## Pu₃CuCs₂O₁₂ (space group #12)
r²SCAN results
sizes of spin moments (with spin-orbit coupling, Cu): 0.60 μB

## rutile platinum dioxide
HSE06 + SOC results
undoped conductivity over relaxation time (600 K): 0.0033 ×10¹⁸ per Ω m s
undoped conductivity over relaxation time (900 K): 0.068 ×10¹⁸ per Ω m s

## AlCd₂CuSe₄ (space group #121)
HSE06 results
calculated band gap: 1.80 eV

## LiSiBO₄ (space group #82), at 300 kelvin
r²SCAN results
lattice thermal conductivity within one 100 nm grain (a): 18 W/(m K)
lattice thermal conductivity within one 100 nm grain (b): 18 W/(m K)
lattice thermal conductivity within one 100 nm grain (c): 16 W/(m K)

## monoclinic ZrO2 (space group P21/c), La on Zr's site
HSE06 results
remark: shallow levels aren't counted
lowest stable charge: -1 e

## MgGeO3 (space group P21/m), sheet, 2 layers
r2SCAN+D3(BJ) results
calculated smallest direct gap: 4.250 eV
experimental value: bulk MgGeO3 (Pbca): optical gap = 5.68 eV (polycrystal, 295 K, diffuse reflectance)

## Zn₅Ga (space group #187)
HSE06 results
calculated band gap: 0.00 eV

## AlInB₂P₄ (space group #25), under 5 GPa pressure
HSE06 results
lowest optical phonon at the zone centre (negative if imaginary): 90.33 cm⁻¹

## La3Ni8Sn (space group Cm), neutral Ni vacancy (site 4 of 4), 36-atom cell, from the pure elements
PET-OMat-S (machine-learned potential) results
defect formation energy: 1.12 eV

## C₈H₈F₄I₂N₂ (space group #14)
r2SCAN+rVV10 results
field gradient Vzz (N): -7.25 ×10²¹ V/m²
field gradient's asymmetry (N): 0.06
quadrupole coupling size (N): 3.58 MHz
highest NQR line (N): 2.74 MHz
field gradient Vzz (I): 124 ×10²¹ V/m²
field gradient's asymmetry (I): 0.04

## RbLiBa2I6 (space group R3)
r2SCAN+rVV10 results
energy above hull: 100 meV/atom
cohesive energy: 3.34 eV/atom
density: 3.99 g/cm³
formation energy with spin-orbit coupling: -1.767 eV/atom

## Sc₂MnNiO₆ (space group #14)
HSE06 results
calculated least direct gap: 3.38 eV